r2SCAN+rVV10 predicts that MgPaBr₆ (C2/m, #12) has a site moments (Pa) of 0.97 μB.
r²SCAN predicts that TiTaFe₂ (Fm-3m, #225) has a site moments (Ti) of -0.64 μB, a site moments (Ta) of -0.39 μB and a site moments (Fe) of 1.40 μB.
r²SCAN gives Hf5Co6Zn (Immm) a site moments (Zn) of -0.05 μB.
r²SCAN predicts that Ta₂WMn (Fm-3m, #225) has a site moments (Ta) of -0.22 μB, a site moments (W) of 0.15 μB and a site moments (Mn) of 1.21 μB.
r²SCAN predicts that ZrAgAl (Imma, #74) has a site moments (Zr) of 0.68 μB and a site moments (Ag) of 0.04 μB.
r²SCAN gives iron digermanide (FeGe₂) (P4/mmm, #123) a site moments (Fe) of 2.00 μB and a site moments (Ge) of -0.04 μB. When FeGe2 (tetragonal Al2Cu type, I4/mcm) is measured, the ordered moment is 1.2 μB (for Fe).
r²SCAN predicts that NaNiMnTe₃ (P2₁/m, #11) has a site moments (Ni) of -0.81 μB and a site moments (Mn) of 3.93 μB.
r²SCAN gives YCrPoO₆ (P-31c, #163) a site moments (O) of 0.00 μB.
r²SCAN predicts that La₅Sn₃S (P6₃/mcm, #193) has a site moments (Sn) of -0.04 μB.
r²SCAN gives Ta2MnSi3 (P63/mmc) a site moments (Mn) of 1.11 μB.
r2SCAN+rVV10 predicts that C₂₂H₁₈CuLu₂N₂O₁₈ (P-1, #2) has a site moments (N) of 0.05 μB and a site moments (Cu) of 0.67 μB.
r2SCAN+U gives Rb₇EuFe₆O₂(PO₄)₈ (P-1, #2) a site moments (Eu) of 5.95 μB.
r²SCAN predicts that AmI2·2H2O (C2/c) has a site moments (Am) of 6.49 μB.
r²SCAN gives Fe₂RhAu (Pmmm, #47) a site moments (Fe) of 3.23 μB, a site moments (Rh) of 0.83 μB and a site moments (Au) of 0.08 μB.
r²SCAN gives Fe₅Ni₆Ge (Immm, #71) a site moments (Ge) of -0.03 μB.
r²SCAN predicts that KYb(CO₃)₂ (C2/c, #15) has a site moments (Yb) of 0.91 μB.
r2SCAN+rVV10 predicts that C4H10CuN12 (P21/c) has a site moments (Cu) of 0.64 μB.
r2SCAN+U+rVV10 predicts that MoSe₆ICl₆ (P-1, #2) has a site moments (Mo) of 0.90 μB.
r²SCAN predicts that CaPd₃Rh₄O₁₂ (Im-3, #204) has a site moments (Pd) of 0.05 μB, a site moments (Rh) of 0.23 μB and a site moments (O) of 0.06 μB.
r²SCAN predicts that Ti₅Cu (P-62m, #189) has a site moments (Cu) of 0.05 μB.
r²SCAN predicts that YCo₄Si (P-6m2, #187) has a site moments (Y) of -0.24 μB.
r²SCAN gives Fe₂Sb₃As (Pm, #6) a site moments (As) of -0.03 μB.